formula & symmetry & case & method & remark & result & observed \\
\hline
Sr$_4$BaTe$_5$ & I4/mmm, no. 139 & electrons as charge carriers & r2SCAN + SOC & - & Seebeck coefficient (1e+18 cm⁻³ doping, 300 K) -442 uV/K; Seebeck coefficient (1e+19 cm⁻³ doping, 300 K) -251 uV/K; Seebeck coefficient (1e+20 cm⁻³ doping, 300 K) -102 uV/K; Seebeck coefficient (1e+21 cm⁻³ doping, 300 K) -23 uV/K & - \\
Dy$_{6}$IrO$_{12}$ & R$\bar{3}$ & - & r2SCAN & - & energy offset ΔE to the next same-spin valence band 0.02 eV & - \\
In(101) on ThO2(111) (fluorite structure) & - & - & r2SCAN+rVV10 & this method failed a lab check: a work of adhesion's change between two substrates & ideal work of separation 0.560 J/m2; metal–substrate work of adhesion W$_a$ (not exceeding 2σ_metal) 0.558 J/m2; contact angle (CA) 85.4 ° & - \\
Na3Mn3GeO8 & C2/m & - & r2SCAN+U & - & VBM offset between the two spin channels 0.18 eV; conduction band edge splitting ΔE$_c$ between spin channels 0.05 eV & - \\
VLuO$_4$ & P4/nbm, no. 125 & - & HSE06 & - & calculated minimum direct energy gap 3.66 eV; calculated energy gap including spin-orbit interaction 3.63 eV & VLuO4 (I41/amd): band gap 3.79 eV (normal-incidence reflectance maximum), band gap 3.8 eV (single crystal) \\
BaLiGe$_2$ & Pnma, no. 62 & - & r2SCAN + SOC & The undoped crystal's own electrons and holes change the coefficient by 10 μV/K or more up to 10²¹ per cm³ at 300 K, up to 10²¹ at 600 K and up to 10²¹ at 900 K, and the second set's often at heavier doping and lower temperature too. Those values hang on the overlap, and on giving electrons and holes the same relaxation time. r2SCAN can close a real gap. HSE06 gives these bands no gap & intrinsic carrier concentration at 300 K 2.1e+21 per cm³; intrinsic carrier concentration at 600 K 2.1e+21 per cm³; intrinsic carrier concentration at 900 K 2.2e+21 per cm³ & - \\
Hf$_4$N$_3$ & R3m, no. 160 & dilute Nb impurity & r2SCAN & - & solution energy of Nb 0.00 eV; Nb dissolution enthalpy under solute-saturated conditions 0.00 eV; volume change per Nb solute atom -2.3 Å³ & - \\
Ba2LaAlSe5 & Cmc21 & - & r2SCAN+rVV10 & - & bulk modulus 39 GPa & - \\
PtIrBa$_6$ & R3, no. 146 & - & isotropic Eliashberg theory in r2SCAN & - & isotropic Eliashberg T$_c$ (r2SCAN) 0.0 K & - \\
Ge2HgS2Te & P-3m1 & - & r2SCAN & - & lattice parameter a 4.006 Å; lattice parameter c 9.634 Å; density ρ 6.667 g/cm³; mean nearest-neighbour (NN) spacing 2.764 Å; d$_{min}$(S–first shell) 2.709 Å; first-shell S bond distance (max.) 2.811 Å & - \\
Mg$_2$AsN$_3$(100) slab & Cmc2$_1$, no. 36 & terminated by Mg over N & r2SCAN & - & surface relaxation Δz of the outer Mg atoms (relative to the slab center, outward positive) -0.13 Å & - \\
Sn$_2$AlHf$_6$ & P$\bar{6}$2m, no. 189 & - & r2SCAN & - & bulk modulus 120 GPa & - \\
LaPd2Al4Si & P4/nmm & - & r2SCAN & - & mean atoms-in-molecules (AIM) charge on La 1.53 e; mean atoms-in-molecules (AIM) charge on Pd -2.98 e; mean atoms-in-molecules (AIM) charge on Al 1.58 e; mean atoms-in-molecules (AIM) charge on Si -1.89 e & - \\
cubic CsPbCl3 & Pm-3m & - & HSE06 & - & calculated minimum direct energy gap 2.86 eV & - \\
tetragonal AlPt$_3$ & P4/mbm, no. 127 & Fe-for-Al substitution, sublattice concentration 1/8 & r2SCAN & - & mean density of states in a window of roughly ±0.4 eV centred on E$_F$ 0.532 states/eV per atom; spin polarization near the Fermi level -1.95 %; total magnetic moment per cell 4.982 Bohr magnetons; largest on-site spin moment 3.648 Bohr magnetons & - \\
MgTa5C6 & C2/m & - & r2SCAN & - & L* (CIELAB colour) 68; CIELAB a* 2; b* (CIELAB color) 5; chroma C* 5 & - \\
SiO$_2$ & Cmc2$_1$, no. 36 & - & r2SCAN & - & spontaneous electric polarisation (P$_s$) 0.0 μC/cm2; ferroelectric switching barrier (upper bound) 6.7 meV/atom; upper bound to the double-well depth of the polar distortion 6.7 meV/atom; E$_{nonpolar}$ − E$_{polar}$ 6.7 meV/atom & - \\
Cd$_2$SrAs$_2$ & P$\bar{3}$m1, no. 164 & mobile holes (h⁺) & HSE06 + SOC & - & (S²σ/τ)_max at T = 300 K subject to abs(S) ≥ 100 μV/K 4.5 ×10¹⁰ W/(m K² s); (S²σ/τ)_max at T = 600 K subject to abs(S) ≥ 100 μV/K 16 ×10¹⁰ W/(m K² s); (S²σ/τ)_max at T = 900 K subject to abs(S) ≥ 100 μV/K 36 ×10¹⁰ W/(m K² s) & - \\
Sn$_4$Ni$_3$ & R$\bar{3}$m, no. 166 & neutral Ni antisite on the Sn site (6-fold site), supercell size: 28 atoms & rev-vdW-DF2 & - & mean density of states in a window of roughly ±0.4 eV centred on E$_F$ 0.528 states/eV per atom & - \\
C$_5$H$_{12}$AlN & P2$_1$/c, no. 14 & - & r2SCAN+rVV10 & - & nitrogen 2p occupation number per atom 4.0; band center ε_2p − E$_{VBM}$ of occupied N states -3.80 eV; hydrogen 1s occupation number per atom 0.8; band center ε_1s − E$_{VBM}$ of occupied H states -3.83 eV; aluminum 3p occupation number per atom 1.3; band center ε_3p − E$_{VBM}$ of occupied Al states -1.67 eV & - \\
IrAs$_3$ & Im$\bar{3}$, no. 204 & S-for-As substitution, growth conditions giving the lowest defect formation energy & r2SCAN with HSE06 band edges & - & E$_{form}$ (E$_F$ at midgap) 0.65 eV & - \\
Nb$_2$Sr$_3$O$_8$ & R$\bar{3}$m, no. 166 & - & r2SCAN & - & m$_e$* (DOS) 0.46 m0; CB effective density of states at 300 K 7.8e+18 per cm³; energy difference between the first and second conduction bands 0.43 eV; m$_h$* 3.0 m0; hole density-of-states effective mass 9.6 m0; VB effective density of states at 300 K 7.5e+20 per cm³ & - \\
CrPdFe3Ni & R3m & - & PBEsol & doubtful & mean density of states in a window of roughly ±0.4 eV centred on E$_F$ 0.980 states/eV per atom; spin polarization near the Fermi level -29.61 %; isotropic shear modulus μ (Hill approximation) 96.79 GPa; isotropic Young's modulus in the Voigt–Reuss–Hill (VRH) scheme 243.2 GPa; largest on-site spin moment 2.615 Bohr magnetons; Poisson's ratio ν$_H$ in the Hill approximation 0.256 & - \\
Ba3Rh2MoO9 & P63/mmc & at 300 K & r2SCAN & - & percentage ratio of third-order to harmonic forces under classical thermal sampling 14; percentage contribution of four-phonon processes to the scattering of heat-carrying phonons 9; percentage contribution of tunneling to thermal conductivity 10 & - \\